As measured, CaSi (Cmcm) has a volume of 24.22 Å³/atom (diffraction). r2SCAN predicts that CrB-type CaSi has a volume of 23.7 Å³/atom. r²SCAN+rVV10 predicts that CuTlI2 (No. 119) has a density-of-states mass of the electrons of 1.18 mₑ, an electron mass in the lightest direction of 0.47 mₑ, an electron mass in the heaviest direction of 0.61 mₑ, an electrons' distance to the next band at their edge of 0.71 eV, a density-of-states mass of the holes of 4.97 mₑ and a hole mass in the lightest direction of 1.12 mₑ. LDA against the same mixture predicts that Sn2Ca2Si3O12 (No. 142) (compare: mixture) has an energy in LDA above the mixture of its competing phases of 29 meV per atom. PBE gives TaSnSe2 (No. 187) a volume of 24.1 Å³/atom.